First-principles data

DFT-PBEsol run on zinc-blende CdS finished: elastic constant C44 = 26.24 GPa, Poisson's ratio from the Hill-averaged bulk and shear moduli = 0.366, longitudinal wave velocity of the polycrystalline aggregate = 4.149 km s⁻¹, S-wave velocity of the polycrystalline material = 1.907 km s⁻¹, Debye characteristic temperature from elastic data = 219.7 K; vs measured: CdS (P63mc): longitudinal speed of sound 4.5 km/s (single crystal, 300 K, piezoelectrically active mode); CdS (hexagonal, P63mc): Poisson's ratio 0.38 (polycrystal, 293 K); CdS (hexagonal, class 6mm, P63mc): transverse speed of sound 1800 m/s (piezoelectrically stiffened shear mode v4D); CdS (wurtzite, P63mc): Debye temperature 219.32 K (from elastic constants)
DFT-r2SCAN run on beta-CoAl finished: elastic constant C44 = 163.3 GPa, Poisson's ratio from the Hill-averaged bulk and shear moduli = 0.225, longitudinal wave velocity of the polycrystalline aggregate = 7.702 km s⁻¹, S-wave velocity of the polycrystalline material = 4.588 km s⁻¹, Debye characteristic temperature from elastic data = 674.7 K; vs measured: Debye temperature 630 K (calorimetric, adiabatic low-temperature calorimetry)
DFT-PBEsol run on PbSnSeTe (space group No. 160) finished: elastic constant C44 = 48.46 GPa, Poisson's ratio from the Hill-averaged bulk and shear moduli = 0.253, longitudinal wave velocity of the polycrystalline aggregate = 3.466 km s⁻¹, S-wave velocity of the polycrystalline material = 1.994 km s⁻¹, Debye characteristic temperature from elastic data = 212.9 K; vs measured: PbSnSeTe (alloy, Fm-3m): Debye temperature 180 K (from elastic constants, from measured sound speeds)
DFT-PBEsol run on zinc-blende ZnS (space group No. 216) finished: elastic constant C44 = 48.37 GPa, Poisson's ratio from the Hill-averaged bulk and shear moduli = 0.311, longitudinal wave velocity of the polycrystalline aggregate = 5.461 km s⁻¹, S-wave velocity of the polycrystalline material = 2.859 km s⁻¹, Debye characteristic temperature from elastic data = 355.9 K; vs measured: C44 46.3 GPa (zinc blende), Poisson's ratio 0.29 (sphalerite, CVD material), longitudinal speed of sound 5.36 km/s (sphalerite), transverse speed of sound 2.776 km/s (295 K, Voigt-Reuss-Hill average of measured elastic constants), Debye temperature 350 K (zinc blende, from elastic constants)
MACE-MPA-0 (machine-learned potential) run on Ta3Ru2Ti (space group No. 123) finished: elastic constant C44 = 75.56 GPa, Poisson's ratio from the Hill-averaged bulk and shear moduli = 0.366
DFT-PBEsol run on fluorite-type LaH2 (space group No. 225) finished: elastic constant C44 = 47.78 GPa, Poisson's ratio from the Hill-averaged bulk and shear moduli = 0.289, longitudinal wave velocity of the polycrystalline aggregate = 4.552 km s⁻¹, S-wave velocity of the polycrystalline material = 2.481 km s⁻¹, Debye characteristic temperature from elastic data = 337.3 K; vs measured: Debye temperature 348 K (calorimetric, low-temperature heat capacity)
MACE-MPA-0 (machine-learned potential) run on ZrVC2 (space group No. 160) finished: elastic constant C44 = 46.84 GPa, Poisson's ratio from the Hill-averaged bulk and shear moduli = 0.369, longitudinal wave velocity of the polycrystalline aggregate = 7.077 km s⁻¹, S-wave velocity of the polycrystalline material = 3.221 km s⁻¹, Debye characteristic temperature from elastic data = 450.1 K
DFT-PBEsol run on YAu2Sn (space group No. 225) finished: elastic constant C44 = 38.50 GPa, Poisson's ratio from the Hill-averaged bulk and shear moduli = 0.417